First-principles data

r2SCAN run on CeLi2N2 (space group P-3m1, No. 164) finished: Li phonon band center = 392 cm^-1, Ce phonon band center = 155 cm^-1, N phonon band center = 370 cm^-1
r²SCAN+rVV10 run on Br6In2K3Na (space group C2/m, No. 12) finished: hole band mass in a direction inclined at 4° to [100] = 3.0 m_0, hole effective mass along [010] = 3.4 m_0, mh at 4° to the (001) plane normal = 19 m_0
r2SCAN run on Al4Ir5Mn (space group P4/mmm, No. 123) finished: volume = 13.6 Å³ per atom
MS0 run on Al3NiPd2Zr3 (space group P-62m, No. 189) finished: N(E) within ~0.4 eV of EF = 0.511 states/eV per atom
r2SCAN run on Hf2CoSn2 (space group C2/m) finished: 5d-projected local density of states at the Fermi level per eV per hafnium atom = 0.62, 3d-projected local density of states at the Fermi level per eV per cobalt atom = 0.71, 5s-projected local density of states at the Fermi level per eV per tin atom = 0.016, 5p-projected local density of states at the Fermi level per eV per tin atom = 0.17
PBE0 run on cubic Y2O3 (space group Ia-3), Hf on Y's site next to Hf on Y's site finished: pair binding energy (isolated defects minus complex) for (Hf_Y–Hf_Y)^+2 formed from Hf_Y^+1 + Hf_Y^+1 = -0.31 eV, pair binding energy (isolated defects minus complex) for (Hf_Y–Hf_Y)^+1 formed from Hf_Y^0 + Hf_Y^+1 = -0.03 eV, pair binding energy (isolated defects minus complex) for (Hf_Y–Hf_Y)^0 formed from Hf_Y^0 + Hf_Y^0 = 0.13 eV, pair binding energy (isolated defects minus complex) for (Hf_Y–Hf_Y)^-1 formed from Hf_Y^-1 + Hf_Y^0 = 0.26 eV
r2SCAN run on rutile MgF2 (space group P42/mnm) finished: formation energy from the elements = -3.83 eV atom⁻¹; vs measured: formation enthalpy = -263.5 kcal/mol (single crystal, 298 K)
r2SCAN run on GaS5Sr2Zr (space group Cmc21, No. 36) finished: Ga 4s PDOS per atom integrated over occupied states = 1.0, barycentre of the filled part of the Ga 4s band referenced to the Fermi energy = -9.80 eV, Ga 4p PDOS per atom integrated over occupied states = 1.7, Zr 4d PDOS per atom integrated over occupied states = 2.8, S 3p PDOS per atom integrated over occupied states = 4.9, barycentre of the filled part of the S 3p band referenced to the Fermi energy = -4.50 eV
r2SCAN run on B8CrV11 (space group P2/m, No. 10) finished: V 3d PDOS per atom integrated over occupied states = 3.9, barycentre of the filled part of the V 3d band referenced to the Fermi energy = -2.15 eV, Cr 3d PDOS per atom integrated over occupied states = 5.1, barycentre of the filled part of the Cr 3d band referenced to the Fermi energy = -2.10 eV, B 2p PDOS per atom integrated over occupied states = 2.7, barycentre of the filled part of the B 2p band referenced to the Fermi energy = -3.74 eV
r²SCAN+rVV10 shifted to the HSE06 gap run on C18H10Cl2N2O4 (space group P21/c, No. 14) finished: theoretical excess of the optical onset over the energy gap = 0.18 eV, threshold energy for direct absorption of 10 per micrometer = 2.57 eV, absorption coefficient at 589 nm from direct transitions = 1.5 per μm, photovoltaic efficiency limit of a 0.5 μm film from direct optical transitions = 19.5 %
r²SCAN+U run on Bi2FeGaO6 (space group Cm, No. 8) finished: EFG tensor eigenvalue Vzz for Ga = -3.74 ×10²¹ V/m², asymmetry parameter of the electric field gradient at Ga = 0.92, absolute value of eQV_zz/h at the gallium nucleus = 15.5 MHz, frequency of the uppermost Ga NQR line = 8.76 MHz
HSE06 run on HgNa2Se4Sn (space group I-4, No. 82) finished: theoretical band gap = 1.93 eV
r²SCAN+rVV10 run on BaHIS (space group P63mc, No. 186) finished: theoretical band gap = 4.10 eV
PET-OMAD-S (machine-learned potential) run on CdSbAs (space group P3m1) finished: minimum optical phonon frequency ω_min at the Γ point (imaginary modes negative) = 92.36 cm^-1
OFR2 run on Al2GaInN4 (space group P-42m, No. 111) finished: formation energy from the elements = -0.93 eV atom⁻¹
r2SCAN run on Cr6RuSi (space group Pm-3) finished: volume = 12.6 Å³ per atom
r2SCAN run on Y3ONTe2 (space group Pnma), at 300 K finished: 50% quantile of the κL-weighted phonon frequency distribution = 49 cm^-1, 90% quantile of the κL-weighted phonon frequency distribution = 153 cm^-1
r2SCAN run on Ag3NbS4 (space group Pmn21, No. 31) finished: 44 component of the elastic stiffness tensor in Voigt notation = 9.5 GPa, 55 component of the elastic stiffness tensor in Voigt notation = 8.8 GPa, 66 component of the elastic stiffness tensor in Voigt notation = 8.0 GPa
HSE06 run on AlGaIn2N4 (space group Amm2, No. 38), [100] axis strained uniaxially by +0.5% finished: theoretical minimum direct band gap = 1.887 eV, median optical transition energy = 8.054 eV, elastic strain energy = 0.241 meV/atom, stress along the uniaxial loading direction (positive for tension) = 1.151 GPa
r2SCAN run on Cs2W2O7 (space group P-1) finished: mass per unit volume = 5.12 g/cc, E_hull (compound itself excluded from the hull) = 65 meV/atom, cohesive energy = 5.69 eV atom⁻¹
r²SCAN+rVV10 run on Cs2Li2S4Si (space group P-1, No. 2) finished: energy separation between the two highest valence bands = 0.04 eV
r²SCAN+rVV10 run on Cs2K3NpS6 (space group C2/m, No. 12) finished: mean Cs Bader volume = 38.4 Å^3, mean K Bader volume = 23.3 Å^3, mean Np Bader volume = 16.8 Å^3, mean S Bader volume = 36.1 Å^3
r²SCAN+rVV10 run on Hg2MgSe3 (space group Imm2, No. 44), interstitial Fe finished: volume occupied by a single inserted Fe atom = 22.7 Å^3, difference in total cell magnetic moment (with minus without one interstitial Fe atom) = 3.02 μB
r²SCAN+rVV10 with HSE06 band edges run on HfSiO4(101) deposited on CsICl2(11-20) finished: valence band discontinuity ΔEv (positive if higher in the film) = -0.213 eV, conduction band discontinuity ΔEc (positive if higher in the film) = 3.87 eV
r²SCAN+SOC run on C8H10K2N2Zn (space group C2/c, No. 15), negative charge carriers (e⁻) finished: Seebeck coefficient at 600 K and a carrier concentration of 1e+18 cm⁻³ = -743 μV K⁻¹, Seebeck coefficient at 600 K and a carrier concentration of 1e+19 cm⁻³ = -545 μV K⁻¹, Seebeck coefficient at 600 K and a carrier concentration of 1e+20 cm⁻³ = -346 μV K⁻¹, Seebeck coefficient at 600 K and a carrier concentration of 1e+21 cm⁻³ = -147 μV K⁻¹
r²SCAN+rVV10 with HSE06 band edges run on Cd4Se3Te (space group P-43m, No. 215), N substitutional on Se, growth conditions giving the lowest defect formation energy (remark: further charges may be stable) finished: defect formation energy at the valence band maximum (q = +3) = 3.71 eV, defect formation energy at the valence band maximum (q = +2) = 3.89 eV, defect formation energy at the valence band maximum (q = +1) = 3.78 eV, defect formation energy at the valence band maximum (q = -1) = 3.65 eV
r2SCAN run on BaAu2SnSi (space group P4/nmm) finished: volume = 23.6 Å³ per atom
r2SCAN run on FSTb (space group P4/nmm, No. 129) finished: volume = 16.3 Å³ per atom; vs measured: volume = 16.55 Å³/atom (diffraction)
r²SCAN+rVV10 shifted to the HSE06 gap run on NaPuSn2Te4 (space group P2/m, No. 10) finished: real part of the refractive index for E ∥ b at 589 nm = 3.31, refractive index (589 nm, 52° from c) = 3.59, refractive index n at 33° from [100] (λ = 589 nm) = 3.93
r²SCAN with HSE06 band edges run on Mg6TiO8 (space group Fm-3m), Mg on Ti's site (remark: further charges may be stable) finished: no. of unpaired electrons for defect charge -1 = 1, no. of unpaired electrons for defect charge -2 = 0.00
r2SCAN run on Ca2PtSi (space group R3m, No. 160), Al substitutional on Pt, 1/7 substitution finished: N(E) within ~0.4 eV of EF = 0.597 states/eV per atom
r2SCAN run on Ba2Sn3Zn (space group Fmmm, No. 69), Mössbauer hyperfine parameters of 119Sn finished: mean IS (vs. CaSnO3 or SnO2) = 1.96 mm/s